DFT results

| Formula | Symmetry | System | expt. | Theory | Remark | Highest Γ-point phonon frequency [cm⁻¹] |
|---|---|---|---|---|---|---|
| BaVO2 | #166 | - | - | DFT (PBEsol) | not the ground state; without LO-TO splitting | 424 |
| K2Pb2Ge2O7 | P-3 | - | - | DFT (r2SCAN) | without LO-TO splitting | 885 |
| perovskite potassium trifluorozincate | - | - | highest zone-centre phonon 408.1 cm⁻¹ (single crystal, infrared reflectivity at room temperature) | DFT (PBEsol) | without LO-TO splitting | 412 |
| Na2H11PO8 | #31 | +3% strain along [100], no Poisson relaxation | - | r2SCAN+D3(BJ) | without LO-TO splitting | 3589 |
| Pr(HF)(BF4)2F | #11 | - | - | DFT (r2SCAN) | without LO-TO splitting | 3288 |
| TiMo4Al | #12 | - | - | PET-OMat-S (machine-learned potential) | without LO-TO splitting | 320 |
| OsSbSe | #14 | - | - | DFT (r2SCAN) | without LO-TO splitting | 279 |
| NaLa2CsTe4 | #10 | at the lattice parameters of NaLa2TlTe4 | - | hybrid DFT (HSE06) | without LO-TO splitting | 160 |